When BaCaTi2O6 in I-42m is calculated with PBEsol, the computed minimum direct band gap is 2.031 eV. We ran LDA on θ-Al2Cu (external pressure of 1.5 GPa) and found that its V/N is 13.8 Å3/atom. Measurements on Al2Cu (I4/mcm) at ambient pressure find a volume of 14.96 Å³/atom (diffraction). We ran EAM (force field) on L10 TiAl (external pressure of 4 GPa) and found that its wavenumber of the lowest-lying optical phonon at the Brillouin zone centre (negative if imaginary) is 292.2 cm-1. We ran r2SCAN+rVV10 on CsGdTe4 in P4/nbm, No. 125 and found that its maximum atomic magnetic moment μ_max is 7.07 Bohr magnetons, its magnetization is 0.00 T and its energy gain of the FM state over the most stable alternative spin configuration is -3 meV per magnetic atom. When NaNCO in R3m (-1% biaxial strain in the (11-20) plane) is calculated with PBEsol, the E(ε) − E(0) is 0.744 meV/atom and the ⟨σ∥⟩ (tension positive) is -0.676 GPa. When tetragonal Pt2Si (biaxially strained by +1.5% in the (001) plane) is calculated with PET-MAD-S 1.6 (machine-learned potential), the wavenumber of the lowest-lying optical phonon at the Brillouin zone centre (negative if imaginary) is 141.6 cm-1. When CsPO3 in P2_1/c, No. 14 is calculated with HSE06, the net magnetization is 0.00 μB/atom. When B1 BaTe (biaxially strained by -1% in the (001) plane) is calculated with MACE-MPA-0 (machine-learned potential), the E(ε) − E(0) is 2.291 meV/atom and the ⟨σ∥⟩ (tension positive) is -0.847 GPa. When rock-salt YS is calculated with LDA (VWN), the electronic density of states near the Fermi level (within about 0.2 eV) is 0.439 states/eV per atom and the Fermi velocity averaged over the Fermi surface is 9.017 10⁵ m/s. When PbI2 in Pmmn, No. 59 is calculated with HSE06, the computed Eg^dir is 2.70 eV. As measured, PbI2 (hexagonal, P-3m1) has a band gap of 2.57 eV. When B4AsN3 in P-43m is calculated with PET-OMAD-S (machine-learned potential), the polycrystalline longitudinal sound velocity is 11.17 km/s, the polycrystalline transverse sound velocity is 6.910 km/s and the θD from the mean sound velocity is 1149 K. We ran PET-OMat-S+D3(BJ) (machine-learned potential) on an ultrathin sheet of Sb2Se3 in Pnma, No. 62 (number of layers: 1) and found that its cleavage energy is 0.53 J/m^2. We ran PBEsol on ordered Zn0.25Cd0.75Te in P-43m, No. 215 and found that its V/N is 32.6 Å3/atom. When Cs5CuSe3 in I4/mcm, No. 140 is calculated with PBE, the crystal density is 3.89 g/cc and the cohesive energy (E_coh) is 2.59 eV per atom. We ran r2SCAN on SrRh4Ga3Ge3 in P-6m2, No. 187 and found that its crystal density is 8.36 g/cc, its cohesive energy (E_coh) is 4.50 eV per atom and its density of states at the Fermi level is 0.53 per eV per atom. We ran PET-OMat-S (machine-learned potential) on WMoAgAl5 in P4/mmm, No. 123 and found that its K0 is 144 GPa.